Calculations on beta-Sn [I41/amd] (at 3 GPa) with PBE+D3(BJ) yield a density of states within about 0.2 eV of the Fermi energy of 0.454 states/eV per atom and a mean carrier speed at the Fermi energy of 13.18 10⁵ m/s.
With BLYP, we obtain for rock-salt ScSb [Fm-3m] (at 3 GPa) a density of states within about 0.2 eV of the Fermi energy of 0.170 states/eV per atom and a mean carrier speed at the Fermi energy of 6.197 10⁵ m/s.
With WC, we obtain for CuNi$_{2}$Si [Fm-3m, #225] (using the LiNi$_{2}$Si cell parameters) a density of states within about 0.2 eV of the Fermi energy of 0.498 states/eV per atom, a mean carrier speed at the Fermi energy of 6.194 10⁵ m/s and a largest local magnetic moment (spin contribution) of 0.000 μB.
With rSCAN, we obtain for fluorite-type PtSn$_{2}$ [Fm-3m, #225] a density of states within about 0.2 eV of the Fermi energy of 0.315 states/eV per atom and a mean carrier speed at the Fermi energy of 9.573 10⁵ m/s.
Calculations on Hf$_{2}$CSn [P6$_{3}$/mmc, #194] (using the Nb$_{2}$CSn cell parameters) with GGA-PBE yield a density of states within about 0.2 eV of the Fermi energy of 0.318 states/eV per atom.
With GGA-PBE, we obtain for zirconium disilicide [Fddd, #70] (using the TiSi$_{2}$ cell parameters) a density of states within about 0.2 eV of the Fermi energy of 0.310 states/eV per atom.
Calculations on a (1 1 1)-oriented β-thallium surface (thickness t = 5.7 Å) with GGA-PBE (remark: doubtful) yield a density of states within about 0.2 eV of the Fermi energy of 0.575 states/eV per atom.
With PBE+D3(BJ), we obtain for a sheet of ZrSeTe [P-3m1, #164] (1-layer-thick film) a density of states within about 0.2 eV of the Fermi energy of 0.267 states/eV per atom.
Calculations on sudburyite (palladium antimonide) with WC yield a density of states within about 0.2 eV of the Fermi energy of 0.466 states/eV per atom and a mean carrier speed at the Fermi energy of 7.609 10⁵ m/s.
Calculations on Sn2O [P-3m1] with GGA-PBE yield a density of states within about 0.2 eV of the Fermi energy of 0.428 states/eV per atom and a mean carrier speed at the Fermi energy of 9.202 10⁵ m/s.
Calculations on zirconium [Ibam, #72] with GGA-PBEsol yield a density of states within about 0.2 eV of the Fermi energy of 1.047 states/eV per atom and an energy relative to bcc of -53.83 meV per atom.
Calculations on PtTe [P6$_{3}$/mmc, #194] (using the ZrTe cell parameters) with GGA-PBE (remark: doubtful) yield a density of states within about 0.2 eV of the Fermi energy of 0.783 states/eV per atom and a mean carrier speed at the Fermi energy of 4.896 10⁵ m/s.
Calculations on platinum [Fm-3m, #225] ([110]–[001] shear strain: +2.4%) with r²SCAN yield a density of states within about 0.2 eV of the Fermi energy of 1.714 states/eV per atom, a mean carrier speed at the Fermi energy of 4.317 10⁵ m/s, a directionally averaged bare plasma frequency of 8.829 eV, a (ρλ)_avg over directions of 3.741 10⁻¹⁶ Ω m², a strain energy of 1.528 meV per atom and a tangential stress of 1.544 GPa. Measurements on unstrained Pt (Fm-3m) find a plasma energy of 5.15 eV (Drude fit by eye to infrared optical constants).
With GGA-PBE, we obtain for L12 MgAg$_{3}$ [Pm-3m, #221] ((001) biaxial strain, ε$_{∥}$ = -2.4%, ε$_{⊥}$ = 0) a density of states within about 0.2 eV of the Fermi energy of 0.278 states/eV per atom, a mean carrier speed at the Fermi energy of 12.42 10⁵ m/s and a mean in-plane normal stress in the tension-positive convention of -4.645 GPa.
Calculations on AlB2-type scandium diboride [P6/mmm, #191] ((10-10) plane strained biaxially by +1.6%) with optB88-vdW yield a density of states within about 0.2 eV of the Fermi energy of 0.313 states/eV per atom and a mean carrier speed at the Fermi energy of 5.773 10⁵ m/s.
With GGA-PBEsol, we obtain for B11 ZrAg (under an applied pressure of 3 GPa) a density of states within about 0.2 eV of the Fermi energy of 0.547 states/eV per atom, a mean carrier speed at the Fermi energy of 5.070 10⁵ m/s, a directionally averaged bare plasma frequency of 4.681 eV, a basal-plane Drude plasma energy ħω_p of 4.795 eV, an unscreened plasma frequency along c of 4.444 eV and a (ρλ)_avg over directions of 12.50 10⁻¹⁶ Ω m².
With GGA-PBE, we obtain for Hg$_{2}$Ge [Fm-3m, #225] a density of states within about 0.2 eV of the Fermi energy of 0.401 states/eV per atom, a mean carrier speed at the Fermi energy of 8.840 10⁵ m/s, a Hill shear modulus of 3.84 GPa, a VRH-averaged elastic modulus E of 11.17 GPa, an elastic stiffness c11 of 50.31 GPa and an elastic stiffness c12 of 36.53 GPa.
With GGA-PBEsol, we obtain for TiNbCP [P4/mmm] a density of states within about 0.2 eV of the Fermi energy of 0.492 states/eV per atom, a mean carrier speed at the Fermi energy of 5.978 10⁵ m/s, a Hill shear modulus of 131.6 GPa, a VRH-averaged elastic modulus E of 327.4 GPa, an elastic stiffness c11 of 396.9 GPa and an elastic stiffness c13 of 70.35 GPa.
Calculations on B20 PtAl (under an applied pressure of 2.5 GPa) with LDA yield a density of states within about 0.2 eV of the Fermi energy of 0.203 states/eV per atom.
Calculations on LiMg$_{2}$P$_{2}$ [I4/mmm, #139] with r²SCAN yield a density of states within about 0.2 eV of the Fermi energy of 0.391 states/eV per atom, a directionally averaged bare plasma frequency of 3.149 eV, a basal-plane Drude plasma energy ħω_p of 2.961 eV, an unscreened plasma frequency along c of 3.495 eV, a (ρλ)_avg over directions of 22.79 10⁻¹⁶ Ω m² and a product of resistivity and electron mean free path in the ab plane of 26.84 10⁻¹⁶ Ω m².
With r²SCAN, we obtain for half-Heusler LiInGe a density of states within about 0.2 eV of the Fermi energy of 0.009 states/eV per atom.
Calculations on Ti4CN2 [I4/mmm] (on the lattice of Hf4CN2) with optB88-vdW yield a density of states within about 0.2 eV of the Fermi energy of 0.772 states/eV per atom.
With r²SCAN, we obtain for AgPdSn2 [P-3m1] (on the lattice of AgCuSn2) a density of states within about 0.2 eV of the Fermi energy of 0.359 states/eV per atom, a mean carrier speed at the Fermi energy of 9.960 10⁵ m/s, a directionally averaged bare plasma frequency of 7.107 eV, a basal-plane Drude plasma energy ħω_p of 7.688 eV, an unscreened plasma frequency along c of 5.772 eV and a (ρλ)_avg over directions of 10.87 10⁻¹⁶ Ω m².
With GGA-PBEsol, we obtain for LaAl$_{2}$Ge$_{2}$ [P-3m1, #164] (-2% [0001] uniaxial strain) a density of states within about 0.2 eV of the Fermi energy of 0.360 states/eV per atom, a directionally averaged bare plasma frequency of 4.408 eV, a basal-plane Drude plasma energy ħω_p of 5.224 eV, an unscreened plasma frequency along c of 1.925 eV, a (ρλ)_avg over directions of 17.97 10⁻¹⁶ Ω m² and a product of resistivity and electron mean free path in the ab plane of 13.13 10⁻¹⁶ Ω m².